Simulation summary

r2SCAN+U run on monoclinic F7 Li1 Mn2 [C2/c] (remark: the magnetic order is undecided) finished: maximum atomic magnetic moment μ_max = 3.29 μ_B, spontaneous magnetization = 0.82 T, energy of the lowest non-ferromagnetic order relative to the ferromagnetic state = 0.0 meV per magnetic atom
r2SCAN+U run on LiCoF4 [Cc] finished: maximum atomic magnetic moment μ_max = 3.08 μ_B, spontaneous magnetization = 0.00 T, energy of the lowest non-ferromagnetic order relative to the ferromagnetic state = -34.5 meV per magnetic atom; vs observed: LiCoF4 (P21/c): ordered moment 3.62 μB (for Co, 2 K, neutron powder diffraction)